Calculated properties

orthorhombic Li$_{2}$GeO$_{3}$ [P2$_{1}$2$_{1}$2$_{1}$] by r2SCAN meta-GGA => volume 11.0 Å³/atom; vs experiment: Li2GeO3 (Cmc21): volume 10.66 Å³/atom (diffraction)
orthorhombic MgCd$_{3}$O$_{4}$ [Cmmm] by r2SCAN meta-GGA => volume 12.2 Å³/atom